DFT results

FeSbTe (space group P21/c, no. 14) by rev-vdW-DF2 -> magnetic moment 0.00 μB per atom
Sn2AuSb (space group R-3m, no. 166), (11-20) slab, slab thickness = 6.3 Å by HISS -> computed band gap 0.00 eV
Zr2BeSrN4 (space group Cmcm, no. 63) by r²SCAN -> r2SCAN gap without the coupling 0.93 eV
MgCo (space group Fd-3m), (311) surface by r²SCAN -> surface energy 1.42 J/m²
Zr4BN (space group Imma, no. 74) by r²SCAN -> field gradient Vzz (B) -0.33 ×10²¹ V/m², field gradient's asymmetry (B) 0.35, quadrupole coupling size (B) 0.320 MHz, highest NQR line (B) 0.163 MHz, field gradient Vzz (N) -0.70 ×10²¹ V/m², field gradient's asymmetry (N) 0.04
HgCa3Cl8 (space group R-3m, no. 166) by r2SCAN+rVV10 -> electron density of states mass 0.55 m_e, effective density of conduction states at 300 K 1e+19 per cm³, distance to the next conduction band 2.85 eV, hole mass 2.3 m_e, hole density of states mass 9.2 m_e, effective density of valence states at 300 K 7e+20 per cm³
4H-SiC(000-1) contacted by BePd by r2SCAN with HSE06 band edges (remark: this method failed its lab check) -> electron barrier 1.16 eV, hole barrier 1.98 eV
stibiocolumbite (NbSbO4) by r²SCAN -> vibrational free energy (50 K) 64 meV/atom, vibrational free energy (100 K) 62 meV/atom, vibrational free energy (200 K) 51 meV/atom, vibrational free energy (298 K) 33 meV/atom, vibrational free energy (600 K) -59 meV/atom, vibrational free energy (1000 K) -236 meV/atom
Ga2Co5Sm2 (space group R-3m, no. 166) by r²SCAN -> shear modulus 50.6 GPa, Young's modulus 132 GPa, Poisson ratio 0.31, density 8.82 g/cm³, hydrostatic bulk modulus 116 GPa, universal anisotropy index 0.32
NiYSb (space group P63mc, no. 186) by r²SCAN -> volume 20.4 Å³ per atom; vs expt.: NiYSb (F-43m): volume = 20.96 Å³/atom (diffraction)
Bi3PaBa2 (space group C2/m, no. 12) by r²SCAN -> formation energy -0.89 eV per atom
lithium ditungstate (space group P-1, no. 2), magnesium atom occupying a lithium lattice site (Mg_Li), 2i site at (0.14, 0.5, 0.77), under the growth conditions most favorable for the defect by r2SCAN with HSE06 band edges (remark: further charges may be stable) -> formation energy with Fermi level in mid gap -0.30 eV
Cu5O4 (space group Cmmm, no. 65) by r2SCAN+U -> gain of a spin spiral over the lowest collinear order 0.7 meV per magnetic atom, twist of the spin spiral 392 ° per nm, period of the spin spiral 9 Å, angle from collinear of the spiral's nearest spins that turn 85 °
glassy Nb0.76Hf0.24O2.38 by r2SCAN+rVV10 (remark: a learned potential made the glass) -> mean Born charge (Hf) 5.51 e, mean Born charge (Nb) 6.04 e, mean Born charge (O) -2.48 e
GaSc5N6 (space group C2/m, no. 12), +3% equibiaxial strain in (001) by PBE0-1/3 -> computed band gap 2.71 eV
Pt2MnW (space group P4/mmm, no. 123) by r²SCAN -> interband ε2 (0.5 eV) 55, interband ε2 (0.75 eV) 54, interband ε2 (1 eV) 44, interband ε2 (1.25 eV) 38, interband ε2 (1.5 eV) 38, interband ε2 (2 eV) 28
Pt6RhNi2 (space group C2/m, no. 12) by r²SCAN -> largest spin moment within a sphere 1.23 μB
Cd2Sc2O5 (space group R3m) by HSE -> electron effective mass 0.37 electron masses
PdAu3In (space group Cmcm) by r²SCAN -> states at the Fermi level 0.27 per eV per atom
Zr2Hf6N (space group Fm-3m, no. 225), (111) slab, slab thickness = 20.6 Å by GGA-PBEsol -> computed band gap 0.00 eV
Pa-3 SrN2O6(110) on F-43m GaAs(110), fit 2 by r2SCAN+rVV10 with HSE06 band edges -> valence offset (film less substrate) -4.43 eV, conduction offset (film less substrate) 0.0496 eV
trisodium antimonate (space group P2/c, no. 13), (011) slab, outermost layer O, subsurface 2 Na, from the bulk band edges by HSE -> surface ionization energy 6.02 eV
Bi2Ir2Y7 (space group Imm2, no. 44) by r²SCAN -> mean Bader basin volume (Y) 19.1 Å³, mean Bader basin volume (Ir) 41.8 Å³, mean Bader basin volume (Bi) 43.6 Å³
SrNiMnGe2 (space group I-4m2), -1.5% biaxial strain in the (110) plane, other dimensions held by MACE-MPA-0 (machine-learned potential) -> energy relative to the unstrained cell 4.510 meV/atom, mean in-plane stress, positive in tension -2.695 GPa